DFT results

Al2 As3 Ga1 [Cc, monoclinic], pH: 7 / a Pourbaix diagram (r2SCAN+rVV10, with tabulated energies of ions and oxides) / ΔG_pbx (pH 7, 0 V) 1.30 eV atom⁻¹ / fraction of non-O, non-H atoms dissolved or released as gas at pH 7 and 0 V 0.00 %